First-principles data

Compound & Space group & System & lab value & Functional & Remark & Result \\
\hline
bismite (bismuth(III) oxide) (Bi2O3) & - & - & standard entropy = 152 J/(mol K) (298.15 K, evaluated compilation) & r2SCAN meta-GGA & - & entropy of lattice vibrations at 50 K 21.0 J/(mol K); entropy of lattice vibrations at 100 K 53.0 J/(mol K); entropy of lattice vibrations at 200 K 106.0 J/(mol K); entropy of lattice vibrations at 298 K 146.0 J/(mol K); entropy of lattice vibrations at 600 K 226.5 J/(mol K); entropy of lattice vibrations at 1000 K 288.5 J/(mol K) \\
Ba2MnRuO6 (barium manganese ruthenium oxide) & #139 & - & - & r2SCAN+U & - & ΔE_hull 12 meV per atom; density of states at the Fermi energy 0.05 per eV per atom; bare Sommerfeld coefficient 1.3 mJ/(mol K²); mass density 6.74 g/cc \\
Ti-Pd-Zn compound TiPdZn & #107 & - & - & r2SCAN meta-GGA & - & ΔE_hull 28 meV per atom; E_coh 3.91 eV atom⁻¹; density of states at the Fermi energy 0.46 per eV per atom; bare Sommerfeld coefficient 3.21 mJ/(mol K²); mass density 8.15 g/cc \\
ThCr2Si2-type Co2SrP2 & - & double counting: fixed, bands: pbesol, kelvin: 600 & Co2SrP2 (I4/mmm): Sommerfeld coefficient = 40 mJ/(mol K²) (roughly, from the specific heat) & PBEsol+DMFT at 600 K with a fixed double counting & - & magnetic-ion contribution to the states at the poorer edge of the DMFT gap (0 if there is no gap or a wide band sets it) 0.00 %; electronic heat capacity coefficient by DMFT 21.5 mJ/(mol K²) \\
Mg2AlSi (magnesium aluminum silicide) & #11 & - & - & r2SCAN meta-GGA & - & ΔE_hull 143 meV per atom; E_coh 2.93 eV atom⁻¹; density of states at the Fermi energy 0.23 per eV per atom; bare Sommerfeld coefficient 2.20 mJ/(mol K²); mass density 2.27 g/cc \\
LaMgNiFeO6 & Pc & - & - & r2SCAN+U & - & ΔE_hull 117 meV per atom; density of states at the Fermi energy 0.016 per eV per atom; bare Sommerfeld coefficient 0.4 mJ/(mol K²); mass density 5.82 g/cc \\
PdRhO2 delafossite & - & uniaxial strain ε = -2.4% along [0001] & - & PBEsol+DMFT & - & γel 1.808 mJ/(mol K²) \\
HfTiCoIn & P4mm & +2% uniaxial strain along [110] & - & PBEsol+DMFT & - & γel 12.516 mJ/(mol K²) \\
Nb7Fe3B8 (niobium iron boride) & #191 & - & - & r2SCAN meta-GGA & - & ΔE_hull 6 meV per atom; E_coh 6.73 eV atom⁻¹; density of states at the Fermi energy 0.26 per eV per atom; bare Sommerfeld coefficient 11.2 mJ/(mol K²); mass density 7.56 g/cc \\
Zr4RhBi2 & I4/mcm & - & - & r2SCAN meta-GGA & - & ΔE_hull 29 meV per atom; E_coh 5.24 eV atom⁻¹; density of states at the Fermi energy 0.43 per eV per atom; bare Sommerfeld coefficient 7.21 mJ/(mol K²); mass density 8.78 g/cc; formation energy with SOC -0.534 eV atom⁻¹ \\
Ca2PdInN (calcium palladium indium nitride) & #123 & - & - & PBEsol+DMFT & - & γel 5.490 mJ/(mol K²) \\
amorphous Ge36Sb34Te30 & - & - & - & r2SCAN+rVV10 & a learned potential made the glass & vibrational contribution to the entropy at 300 K 5.40 k_B per atom; zero point energy EZP 21.6 meV per atom \\